Calculated properties

Task: estimate the hybrid DFT (HSE06) result for CsHf(OH)5 (P-1, #2).
Answer: theoretical energy band gap 5.8 eV

Task: estimate the hybrid DFT (HSE06) result for α-MgH2 (P42/mnm).
Answer: theoretical energy band gap 4.8 eV

In the lab, unstrained CsAu (Pm-3m) shows an optical gap of 2.5 eV (strong excitonic absorption threshold, weaker absorption at lower energies, optical absorption).
Q: What does HSE06@PBE give for cesium auride (Pm-3m, #221) (-1.2% biaxial strain parallel to (110))?
A: The theoretical energy band gap is 1.0 eV.

Experiment gives CuInTe2 (I-42d) a volume of 29.33 Å³/atom (diffraction).
Task: estimate the hybrid DFT (HSE06) result for copper indium telluride (I-42d, #122).
Answer: atomic volume 31 A^3/atom

Task: estimate the MACE-MPA-0 (machine-learned potential) result for MnSe (I-4m2) (+1% biaxial strain in the (110) plane) (remark: doubtful).
Answer: strain energy per atom 0.696 meV atom⁻¹ and mean biaxial stress (tension positive) 0.415 GPa

Task: estimate the DFT (r2SCAN) result for Sr3Co(CN)3 (P63/m, #176).
Answer: theoretical density 3.78 g/cc, energy above the convex hull of competing phases -100 meV atom⁻¹ and cohesive energy (E_coh) 5.47 eV atom⁻¹

Task: estimate the DFT (PBEsol) result for antifluorite lithium oxide (at 6 gigapascals).
Answer: lowest zone-centre optic mode frequency (negative when imaginary) 504.9 1/cm, orientation-averaged phonon thermal conductivity at 300 K 33.24 W/m·K and mean phonon thermal conductivity κ_ph at 300 K, excluding phonon-isotope scattering 34.87 W/m·K

Experimentally, Mg2Sn (antifluorite, Fm-3m) at ambient pressure has a highest zone-centre phonon of 221 cm⁻¹ (ceramic, 300 K, Raman spectroscopy).
Task: estimate the PET-OMAD-S (machine-learned potential) result for antifluorite magnesium stannide (at 0.5 gigapascals) (remark: without LO-TO splitting).
Answer: highest optical phonon frequency at Γ 213 1/cm

Task: estimate the DFT (r2SCAN) result for elpasolite Rb2NaYF6 (Fm-3m).
Answer: theoretical E_g (direct) 7.60 eV

Task: estimate the PET-OMAD-S (machine-learned potential) result for TaWMo2 (Cmm2, #35).
Answer: atomic volume 16 A^3/atom

Q: What does DFT (r2SCAN) give for La7Ir3 (P63mc, #186)?
A: The enthalpy of formation is -0.6 eV atom⁻¹.

Q: What does WC give for KScO2 (R-3m)?
A: The enthalpy of formation is -3.0 eV atom⁻¹.